Computed values

[DFT-HSE06] Zn3(PO4)2 [P-1]: calculated minimum vertical gap between the valence and conduction bands = 5.56 eV
[DFT-HSE06] Ba3 Se1 Si3 Sn1 [R3c, No. 161]: calculated minimum vertical gap between the valence and conduction bands = 1.46 eV, calculated SOC-corrected band gap = 1.46 eV
[DFT-HSE06] Ga1 N2 O1 P1 [P2_1, No. 4]: calculated minimum vertical gap between the valence and conduction bands = 5.91 eV
[DFT-HSE06] hafnium oxide [P4_2/nmc, No. 137]: calculated minimum vertical gap between the valence and conduction bands = 6.45 eV, calculated SOC-corrected band gap = 6.37 eV; vs observed: HfO2 (monoclinic, P21/c): smallest direct gap 5.61 eV (powder, 300 K, diffuse reflectance); HfO2 (phase not stated): band gap 5.8 eV (approximate value)
[DFT-HSE06] magnesium sulfate [I-4, No. 82]: calculated minimum vertical gap between the valence and conduction bands = 7.49 eV, calculated SOC-corrected band gap = 7.49 eV
[DFT-HSE06] Au1 Cs2 F8 I1 [Immm, No. 71]: calculated minimum vertical gap between the valence and conduction bands = 3.32 eV, calculated SOC-corrected band gap = 3.49 eV, calculated smallest same-k valence-to-conduction gap with SOC = 3.49 eV
[HSEsol] Sr3Ga2O6 [R-3]: calculated minimum vertical gap between the valence and conduction bands = 4.46 eV, crystallographic density Dx = 4.77 g/cm^3, energy above the lowest-energy combination of other phases = 47 meV atom⁻¹
[DFT-HSE06] Cs2SiCl6 [Fm-3m]: calculated minimum vertical gap between the valence and conduction bands = 4.61 eV, calculated SOC-corrected band gap = 4.59 eV
[DFT-HSE06] B3 La1 O10 Sr4 [Cm, No. 8]: calculated minimum vertical gap between the valence and conduction bands = 5.72 eV, calculated SOC-corrected band gap = 5.72 eV
[DFT-HSE06] Ba2 La1 Np1 O6 [P2_1/c, No. 14]: calculated minimum vertical gap between the valence and conduction bands = 3.15 eV
[DFT-HSE06] Cr4 Mn1 Se8 Zn1 [F-43m, No. 216]: calculated minimum vertical gap between the valence and conduction bands = 1.81 eV
[DFT-HSE06] Ga2 Rb2 Sb2 Se1 [C2/m, No. 12]: calculated minimum vertical gap between the valence and conduction bands = 0.80 eV, calculated SOC-corrected band gap = 0.44 eV, calculated smallest same-k valence-to-conduction gap with SOC = 0.77 eV
[DFT-HSE06] Ag1 F6 Mg1 Sc1 [P-31c, No. 163]: calculated minimum vertical gap between the valence and conduction bands = 5.25 eV, calculated SOC-corrected band gap = 5.16 eV
[DFT-HSE06] α-Ga4GeO8 [C2/m]: calculated minimum vertical gap between the valence and conduction bands = 4.21 eV, calculated SOC-corrected band gap = 4.19 eV
[DFT-HSE06] lutetium oxyiodide [P4/nmm, No. 129]: calculated minimum vertical gap between the valence and conduction bands = 4.57 eV, calculated SOC-corrected band gap = 3.99 eV, calculated smallest same-k valence-to-conduction gap with SOC = 4.17 eV
[DFT-HSE06] Fe1 Lu1 O6 Po1 [P-31c, No. 163]: calculated minimum vertical gap between the valence and conduction bands = 2.81 eV, calculated SOC-corrected band gap = 2.74 eV
[DFT-HSE06] Cu1 Lu1 Sr1 Te3 [Cmcm, No. 63]: calculated minimum vertical gap between the valence and conduction bands = 1.52 eV, calculated SOC-corrected band gap = 0.96 eV, calculated smallest same-k valence-to-conduction gap with SOC = 1.31 eV
[DFT-HSE06] rubidium hydrogen sulfate [P2_1/c, No. 14]: calculated minimum vertical gap between the valence and conduction bands = 7.39 eV, calculated SOC-corrected band gap = 7.39 eV
[DFT-HSE06] Ac1 F1 I2 [R3m, No. 160]: calculated minimum vertical gap between the valence and conduction bands = 4.36 eV, calculated SOC-corrected band gap = 3.88 eV, calculated smallest same-k valence-to-conduction gap with SOC = 3.96 eV
[DFT-HSE06] calcite-type zinc carbonate: calculated minimum vertical gap between the valence and conduction bands = 6.82 eV, calculated SOC-corrected band gap = 5.83 eV
[DFT-HSE06] Fe1 O24 Sb3 V6 [R3, No. 146]: calculated minimum vertical gap between the valence and conduction bands = 3.83 eV, calculated SOC-corrected band gap = 3.73 eV
[DFT-HSE06] Cl1 Hg1 I2 [P1, No. 1]: calculated minimum vertical gap between the valence and conduction bands = 2.79 eV, calculated SOC-corrected band gap = 2.44 eV, calculated smallest same-k valence-to-conduction gap with SOC = 2.54 eV
[DFT-HSE06] Au1 H1 K2 [Cmcm, No. 63]: calculated minimum vertical gap between the valence and conduction bands = 0.61 eV, calculated SOC-corrected band gap = 0.67 eV, calculated smallest same-k valence-to-conduction gap with SOC = 0.67 eV
[DFT-HSE06] Bi3 O7 Sb1 [P-1, No. 2]: calculated minimum vertical gap between the valence and conduction bands = 3.61 eV; vs observed: band gap 2.71 eV (powder, UV-vis diffuse reflectance)
[DFT-HSE06] As1 Mg1 O5 V1 [P2_12_12_1, No. 19]: calculated minimum vertical gap between the valence and conduction bands = 3.11 eV
[DFT-HSE06] C14H7ClN4O5 [P-1, No. 2]: calculated minimum vertical gap between the valence and conduction bands = 3.24 eV, calculated SOC-corrected band gap = 3.24 eV
[DFT-HSE06] Li3RuO4 [P2/c]: calculated minimum vertical gap between the valence and conduction bands = 2.84 eV
[r2SCANh] Ba1 O2 Sr1 [R-3m, No. 166]: calculated minimum vertical gap between the valence and conduction bands = 3.80 eV, calculated SOC-corrected band gap = 3.75 eV, crystallographic density Dx = 5.60 g/cm^3, energy above the lowest-energy combination of other phases = 23 meV atom⁻¹
[DFT-HSE06] monticellite (calcium magnesium orthosilicate) [Pnma, No. 62]: calculated minimum vertical gap between the valence and conduction bands = 6.53 eV, calculated SOC-corrected band gap = 6.53 eV
[DFT-HSE06] NpCm2N4 [Pbam, No. 55]: calculated minimum vertical gap between the valence and conduction bands = 1.54 eV
[DFT-HSE06] As1 Br1 O4 Sr2 [Pbcm, No. 57]: calculated minimum vertical gap between the valence and conduction bands = 5.17 eV, calculated SOC-corrected band gap = 5.14 eV
[DFT-HSE06] sodium tetrachloroberyllate [Pnma, No. 62]: calculated minimum vertical gap between the valence and conduction bands = 7.00 eV, calculated SOC-corrected band gap = 6.99 eV